Researchers measured Fe12PbO19 (P63/mmc, 64 atoms per cell, diffraction) and found that its conventional cell volume is 689 Å³.